At the r²SCAN+D4 level, triclinic (C4H8O4)Cl2 (space group P-1) shows an average volume per atom of 11 Å³ per atom. At the LDA level, W2Al3 (space group I4/mmm) shows an average volume per atom of 15 Å³ per atom. At the r²SCAN+rVV10 level, orthorhombic KNaZn2P2 (space group Pmma) shows an average volume per atom of 22 Å³ per atom. According to WC, zinc-blende indium phosphide (biaxially strained by -0.75% in the (111) plane) has an average volume per atom of 26 Å³ per atom. Experiment gives unstrained InP (F-43m) a volume of 25.41 Å³/atom (diffraction). At the rev-vdW-DF2 level, monoclinic YThTeBr5 (space group Pm) shows an average volume per atom of 30 Å³ per atom. According to r²SCAN, orthorhombic La2Cu (space group Cmcm) has an average volume per atom of 30 Å³ per atom. According to HSEsol, orthorhombic CuSiB6 (space group Aea2) has an average volume per atom of 9 Å³ per atom. According to GGA-PBEsol, orthorhombic Co3NiBeB3 (space group Pmc21) has an average volume per atom of 8 Å³ per atom. At the r²SCAN level, rhombohedral FeIrF6 (space group R-3) shows an average volume per atom of 12 Å³ per atom. According to LDA, orthorhombic MnS (manganese sulfide) (space group Cmc21) has an average volume per atom of 18 Å³ per atom. Experiment gives MnS (F-43m) a volume of 21.95 Å³/atom (diffraction). At the GGA-PBE level, rhombohedral TlCaI3 (space group R3c) shows an average volume per atom of 45 Å³ per atom. At the r²SCAN+rVV10 level, orthorhombic LiBaUN3 (space group Cmcm) shows an average volume per atom of 15 Å³ per atom.